Calculated properties

crystal	space group	system	theory	remark	V/N [Å^3/atom]	observed
Pt₃Ag	Cmmm	-1.5% uniaxial strain along [001]	EAM (force field)	-	15	unstrained Pt3Ag (Pm-3m): volume 14.83 Å³/atom (diffraction)
O3-NaCoO₂	R3̄m	-0.5% biaxial strain in the (0001) plane	DFT (LDA)	-	9	-
rock salt SnSe	Fm3̄m	-	rSCAN	-	27	volume 27.27 Å³/atom (diffraction)
LiCdVO₄	Cmcm	-	DFT-r2SCAN	-	12	-
Rb3(CN)(N3)Br	P1	-	DFT-r2SCAN	-	24	-
tetragonal PtS	-	-3% biaxial strain in the (001) plane	GFN1-xTB (tight binding)	doubtful: it relaxed to a cell whose proportions differ from the given one's by over 8%	18	unstrained PtS (P42/mmc): volume 18.36 Å³/atom (diffraction)
Cs₂Mg₂(SO₄)₃	P3	-	DFT-r2SCAN	-	17	-
Mg₂InAl₃O₈	Cm	-	DFT-PBEsol	-	10	-
AuPd2In	P-3m1	-	DFT-PBEsol	-	17	-
SrHCl	P4/nmm	-	DFT-r2SCAN	-	20	volume 19.50 Å³/atom (diffraction)
CsLiS	P4/nmm	-	DFT-PBE	-	27	-
AsTeCl	P21/c	-	r2SCAN+D4	-	27	-
HgZnI₄	Pban	-	vdW-DF-cx	-	38	-
RuRhAgAl	F4̄3m	-	DFT-r2SCAN	-	14	-
WSiC2	P-4m2	-	DFT-r2SCAN	-	12	-
CoF₂	P3̄m1	-	r2SCAN+rVV10	-	11	CoF2 (P42/mnm): volume 11.68 Å³/atom (293 K, diffraction)